Calculated properties

C₃₀H₂₂Fe₂N₄O₄ [No. 2] | r2SCAN+rVV10 | energy above the hull (EAH): 278 meV per atom | cohesive energy E_c: 5.26 eV/atom | ρ: 1.71 g/cm³
C1 Te3 Ti3 [No. 11] | r2SCAN+rVV10 | CIELAB lightness L*: 70 | CIELAB a*: 3 | b*: 1 | CIELAB chroma C*: 3
gallium tantalate [No. 109] | DFT-r2SCAN | B/G ratio: 2.14 | P-wave velocity V_P: 6.87 km/s | speed of sound (transverse waves): 3.69 km/s | average sound velocity: 4.12 km/s | Debye temp.: 554 K | lower limit of lattice thermal conductivity: 1.6 W/(m K)
Fe1 Pd3 Pt4 [No. 139] | DFT-r2SCAN | ρλ along the worst axis: 15.4 ×10⁻¹⁶ Ω m² | current spin polarization: 28 %
Cs2AgCuBr6 [I4/mmm] | DFT-r2SCAN (remark: doubtful: the gap is so narrow that the bands may be crossed or inverted) | computed band gap: 0.09 eV
P63/mmc MoS2(0001) on Pm-3m LaAlO3(110) | r2SCAN+rVV10 | work of separation W_sep: 0.422 J/m2 | smallest cross-interface atomic separation: 2.86 Å | interface dipole barrier: 0.134 eV
Hf1 Ir1 Rh1 Zr1 [No. 216] | DFT-r2SCAN | ε_2 at 3 eV excluding the intraband (Drude) term: 11 | ε_2 at 5 eV excluding the intraband (Drude) term: 13
Pd4 Sr2 Zn5 [No. 69] | DFT-r2SCAN | partial DOS of Sr 4d states at E_F per eV and Sr atom: 0.43 | partial DOS of Pd 4d states at E_F per eV and Pd atom: 0.11 | partial DOS of Zn 3d states at E_F per eV and Zn atom: 0.006
Mg2 O6 Sc1 Ta1 [No. 146] | DFT-r2SCAN | B/G ratio: 1.83 | P-wave velocity V_P: 7.31 km/s | speed of sound (transverse waves): 4.11 km/s | average sound velocity: 4.57 km/s | Debye temp.: 612 K | lower limit of lattice thermal conductivity: 1.7 W/(m K)
Cu1 Hf1 Pt2 [No. 59] | DFT-r2SCAN | average Bader charge of Hf: 1.92 e | average Bader charge of Pt: -1.00 e | average Bader charge of Cu: 0.07 e
B1 Co1 Mn1 [No. 62] | DFT-r2SCAN | elastic stiffness C44: 191 GPa | elastic stiffness C55: 116 GPa | elastic stiffness C66: 191 GPa
Ti6PtIn [Pm-3] | PET-MAD-S 1.6 (machine-learned potential) | polycrystalline longitudinal elastic wave velocity v_l: 5.148 km/s | transverse wave speed c_T in a polycrystalline solid: 2.666 km/s | Debye temperature from elastic constants: 347.1 K
fcc Pt(100) on top of monoclinic Ga₄GeO₈(201̄) | r2SCAN+rVV10 (remark: this method failed a lab check: work of separation) | work of separation W_sep: 0.638 J/m2
Ca1 Li1 Mg1 N3 Si1(112̄) surface [No. 12], Li termination above MgSiN, from the bulk band edges | DFT-r2SCAN | surface electron affinity (EA): -0.10 eV
N1 O2 Pb1 Sb1 [No. 46] | DFT (LDA) (remark: doubtful: the gap is so narrow that the bands may be inverted) | CBM effective mass: 2.22 mₑ
Mg1 Mn4 O8 [No. 2] | DFT-HSE06 | computed band gap: 2.52 eV
Au2 Ni1 Zn1 [No. 99] | DFT-r2SCAN | bare Drude plasma energy: 6.50 eV | unscreened plasma energy (minimum over polarisation directions): 6.23 eV | plasmonic figure of merit −ε′/ε″ at 633 nm: 0.50 | solar absorptance at zero transmittance: 31 % | light transmittance τ_v of a 10 nm layer: 30 % | width of the hyperbolic region: 0.00 eV
In2 Se6 Ta3 [No. 187] | r2SCAN+rVV10 | reflectance at a wavelength of 450 nm: 47 % | reflectance at a wavelength of 550 nm: 38 % | reflectance at a wavelength of 633 nm: 36 % | reflectance at a wavelength of 650 nm: 37 %
Li4US4 [C2/m] | DFT-r2SCAN | energy above the hull (EAH): 26 meV per atom | cohesive energy E_c: 4.23 eV/atom | ρ: 3.49 g/cm³ | SOC-corrected formation energy: -1.609 eV/atom
In1 O4 Ru1 [No. 14], double counting: following, bands: r2scan, kelvin: 600 | r2SCAN+DMFT at 600 K | percentage of magnetic-ion-derived states at the poorer edge of the DMFT gap E_g, reported as 0 if E_g is zero or set by a wide band: 51 %
KPt2Se3 [R-3m] | r2SCAN with spin–orbit coupling (remark: The undoped crystal's own electrons and holes change the coefficient by 10 μV/K or more up to 10¹⁹ per cm³ at 900 K, and the second set's often at heavier doping and lower temperature too. Those values, of which some even have their sign reversed, hang on the gap, and on giving electrons and holes the same relaxation time. r2SCAN usually makes a gap too narrow. HSE06 gives these bands a gap of 1.44 eV) | undoped a-axis Seebeck coefficient at 600 K: -538 μV K⁻¹ | undoped a-axis Seebeck coefficient at 900 K: -398 μV K⁻¹ | intrinsic S_cc(600 K): -391 μV K⁻¹ | intrinsic S_cc(900 K): -348 μV K⁻¹
Ag1 As1 Sr2 [No. 166], cell parameters taken from Sr₂AgP | DFT (LDA) | computed E_g^dir: 0.258 eV
niobium(III) oxide [No. 15] | HSE06 with spin–orbit coupling | Seebeck coefficient S of the undoped material at 300 K along the principal axis of lowest conductivity: 3 μV K⁻¹ | Seebeck coefficient S of the undoped material at 600 K along the principal axis of lowest conductivity: 0 μV K⁻¹ | Seebeck coefficient S of the undoped material at 900 K along the principal axis of lowest conductivity: -4 μV K⁻¹
Co8 Nb3 Sc1 [No. 160], cell parameters taken from ScZr₃Co₈ | DFT-HSE06 | computed band gap: 0.00 eV
Au1 Co1 Zn2 [No. 123] | DFT-r2SCAN | modulus of the Co atomic spin moment with SO coupling: 1.53 μB
AuCu3-type LaBi₃ | r2SCAN+rVV10 | average Bader volume of La: 24.0 Å^3 | average Bader volume of Bi: 33.1 Å^3
GaAl2N3 [Imm2] | DD-PBE0 | computed band gap: 5.01 eV [experimental value: GaAl2N3 (alloy, P63mc): band gap = 4.87 eV (film, optical transmittance and reflectance)]
Al4 C9 Hf12 [No. 162] | DFT-r2SCAN | volume per atom: 14.5 A^3/atom
Al1 Zn16 Zr2 [No. 160] | DFT-r2SCAN | ρλ along the worst axis: 22.5 ×10⁻¹⁶ Ω m²
Cs2 O3 Sn2 [No. 166] | DFT-r2SCAN | volume per atom: 26.2 A^3/atom [experimental value: Cs2 O3 Sn2 (Pnma): volume = 26.63 Å³/atom (diffraction)]
Ag2 F6 Zn1 [No. 14] | DFT-HSE06 | computed smallest direct band-gap energy E_g,dir: 2.83 eV
MgFe6Ge6 [P6/mmm], (20-21) surface | DFT-r2SCAN | surface energy per unit area: 1.37 J/m2